DFT results

At the HSE06 hybrid DFT level, tetragonal Ca4Sr4Ba [I4/mmm] shows a volume of 52.1 Å³/atom.

According to r2SCAN meta-GGA, Ca3Mg4Ga4 [Immm] has a mean interband ε2 from 800 to 2500 nm of 25.

According to PBEsol+DMFT, rhombohedral BiCrS2 [R-3m] has a largest lasting moment of a d shell in the paramagnet of 3.097 μB and a largest instantaneous moment of a d shell of 3.321 μB.

At the r2SCAN meta-GGA level, tetragonal Ni2ZrMg [P4/mmm] shows a plasma frequency of 5.37 eV, a rms Fermi velocity of 5.13 ×10⁵ m/s, a resistivity times mean free path of 9.00 ×10⁻¹⁶ Ω m², a lowest plasma frequency of 5.27 eV, a highest plasma frequency of 5.55 eV and a resistivity times mean free path along best axis of 7.92 ×10⁻¹⁶ Ω m².

At the r2SCAN meta-GGA level, monoclinic Zn6Pt2Rh [C2/m] shows a shear modulus of 54.9 GPa, a Young's modulus of 146 GPa, a Poisson ratio of 0.33, a density of 11.7 g/cm³, a hydrostatic bulk modulus of 146 GPa and a universal anisotropy index of 1.4.

At the DFT (PBEsol) level, rhombohedral Zn2SbMn3O8 [R-3m] (remark: not the ground state; without LO-TO splitting) shows a highest zone-center phonon of 590 cm-1.

At the r2SCAN meta-GGA level, an orthorhombic Zn4Sn2O10(010) slab [Imm2] shows a surface energy of 0.69 J/m2.

According to OFR2, tetragonal MgSr4Ba5 [P4/mmm] (remark: doubtful: it includes the strain energy of another functional's geometry) has a formation energy of 0.00 eV/atom.

At the WC level, trigonal Zn2CaP2 [P-3m1] (-1.5% biaxial strain in the (0001) plane) shows a computed smallest direct gap of 1.219 eV.

At the r2SCAN shifted to the HSE06 gap + SOC level, hexagonal AlPo [P63/mmc] shows a computed onset above band gap of 0.52 eV, an onset of direct absorption at 10 per μm of 2.30 eV, a direct absorption at 589 nm of 5.0 per μm and an efficiency of an ideal solar cell 0.5 μm thick by direct absorption of 17.4 %.

Experimentally, FeTmO3 (Pnma) has a highest magnon energy of 60 meV (roughly, at 7 K, by inelastic neutron scattering, on a single crystal). According to r2SCAN meta-GGA, orthoferrite FeTmO3 has a Neel temperature without 4f moments of 608 K, a mean field temperature without 4f moments of 830 K, a Curie Weiss temperature without 4f moments of -778 K, a magnon bandwidth of 95 meV and a fastest magnon speed of 33 km/s.

According to r2SCAN+U+rVV10, monoclinic CoAgKCl5 [C2/c] has an electrons per atom (filled shells, K 3p) of 6.0, a band centre from the valence band top (filled shells, K 3p) of -11.85 eV, an electrons per atom (filled shells, Ag 4d) of 9.5, a band centre from the valence band top (filled shells, Ag 4d) of -3.24 eV, an electrons per atom (filled shells, Co 3d) of 7.2 and a band centre from the valence band top (filled shells, Co 3d) of -3.11 eV.

According to r2SCAN meta-GGA, half-Heusler PtLuSb [F-43m] has a rms displacement along one axis at 0 K (Lu) of 0.031 Å, a rms displacement along one axis at 0 K (Pt) of 0.031 Å and a rms displacement along one axis at 0 K (Sb) of 0.033 Å.

According to r2SCAN meta-GGA, tetragonal BiPd15Y4 [P4/mmm] has a field gradient Vzz (Bi) of 3.30 ×10²¹ V/m², a field gradient's asymmetry (Bi) of 0.00, a quadrupole coupling size (Bi) of 33.7 MHz and a highest NQR line (Bi) of 5.61 MHz.

At the r2SCAN meta-GGA level, the (10-10) surface of V5Mn4Fe [R-3m] shows a surface energy of 2.50 J/m2.

At the r2SCAN meta-GGA level, tetragonal NdTe2 [P4/nmm] shows a formation energy of -1.47 eV/atom.

At the r2SCAN meta-GGA level, TiNbMn2 [Fm-3m] shows a shear modulus of 77.4 GPa, a Young's modulus of 204 GPa, a Poisson ratio of 0.32, a density of 7.60 g/cm³, a hydrostatic bulk modulus of 185 GPa and a universal anisotropy index of 0.94.

According to r2SCAN+rVV10 with HSE06 band edges, Al on Si's site in Si2SeS3 [Cm] (remark: further charges may be stable) has an emission width at 300 K (electron capture at charge 0) of 0.35 eV.

According to HSE06 hybrid DFT, monoclinic PaCrO5 [C2] has a computed least direct gap of 2.15 eV and a computed band gap with spin-orbit coupling of 1.97 eV.

At the r2SCAN meta-GGA level, tetragonal InCo2CrC [P4/mmm] shows a field gradient Vzz (C) of -1.35 ×10²¹ V/m² and a field gradient's asymmetry (C) of 0.00.

At the r2SCAN meta-GGA level, monoclinic V2CoAg2Se6 [C2/m] shows an electrons per atom (filled shells, Se 4p) of 4.5 and a band centre from the Fermi level (filled shells, Se 4p) of -3.32 eV.

According to r2SCAN meta-GGA, tetragonal Y4AsSe3 [I4/mmm] has a permittivity at 633 nm (ε1) of -1.9 and a permittivity at 633 nm (ε2) of 1.5.

According to r2SCAN meta-GGA, tetragonal Bi4Ti4Hf [I4/m] has a shear modulus of 27.0 GPa, a Young's modulus of 69.4 GPa, a Poisson ratio of 0.29, a density of 9.14 g/cm³, a hydrostatic bulk modulus of 54.0 GPa and a universal anisotropy index of 2.3.

At the r2SCAN+rVV10 level, hexagonal PdLaSb [P63mc] shows an elastic constant (C11) of 162 GPa, an elastic constant (C12) of 97.4 GPa, an elastic constant (C13) of 51.3 GPa, an elastic constant (C33) of 98.8 GPa and an elastic constant (C44) of 40.1 GPa.

At the r2SCAN meta-GGA level, orthorhombic CuCo2Ca2O5 [Amm2] shows a volume of 11.8 Å³/atom.

According to HSE06 hybrid DFT, orthorhombic Cs2Te2 [Pbam] has a computed least direct gap of 1.92 eV, a computed band gap with spin-orbit coupling of 1.74 eV and a computed least direct gap with spin-orbit coupling of 1.82 eV.

At the HSE06 hybrid DFT level, rhombohedral SnMgTe2 [R-3m] shows a computed band gap with spin-orbit coupling of 0.00 eV.

According to r2SCAN+rVV10, rhombohedral CsCmS2 [R-3m] has an electrons per atom (filled shells, Cs 5p) of 5.9, a band centre from the valence band top (filled shells, Cs 5p) of -8.12 eV, an electrons per atom (filled shells, Cm 6d) of 1.8, an electrons per atom (filled shells, Cm 5f) of 7.1, a band centre from the valence band top (filled shells, Cm 5f) of -2.03 eV and an electrons per atom (filled shells, S 3p) of 4.8.

According to r2SCAN meta-GGA, orthorhombic GaCu2AgS4 [Pmn21] has a density of 4.668 g/cm³, a mean distance to the nearest neighbour of 2.292 Å, a lattice constant a of 7.607 Å, a lattice constant b of 6.407 Å, a lattice constant c of 6.319 Å and a mean distance from the Cu site to its 4 nearest neighbours of 2.266 Å.

At the r2SCAN meta-GGA level, monoclinic GaAu5Pd4 [C2/m] shows an elastic constant (C46) of 7.8 GPa.

At the vdW-DF2 level, triclinic C10H18Br2N4S2Sn [P-1] (-1.2% uniaxial strain along [010]) (remark: doubtful: the cell's symmetry or starting geometry may have kept it from a lower structure) shows a computed smallest direct gap of 3.361 eV.

At the r2SCAN meta-GGA level, a tetragonal CuZr4P(112) slab [P4/mcc] shows a work function of 3.52 eV.